Simulation summary

r2SCAN+rVV10 predicts that a random alloy of Pt0.5Ni0.5Te2 (P-3m1) has an average volume per atom of 23.9 Å^3/atom.
r2SCAN+rVV10 predicts that Ba3SiI2 (Fddd, #70) has an average volume per atom of 43.4 Å^3/atom. In the lab, it shows a volume of 43.50 Å³/atom (diffraction).